## CsZn4SbO7 (P6_3mc), 121Sb Mössbauer spectrum
r2SCAN results
Sb Mössbauer isomer shift with respect to InSb: 7.56 mm/s
Sb quadrupole interaction eQV_zz: -0.25 mm/s
EFG tensor eigenvalue Vzz for Sb: 0.58 ×10²¹ V/m²
EFG asymmetry parameter η at the Sb site: 0.00

## BaCO3 (barium carbonate) (Imm2)
r2SCAN results
average volume per atom: 16.1 Å³/atom
experimental value: BaCO3 (Pnma): volume = 15.22 Å³/atom (diffraction)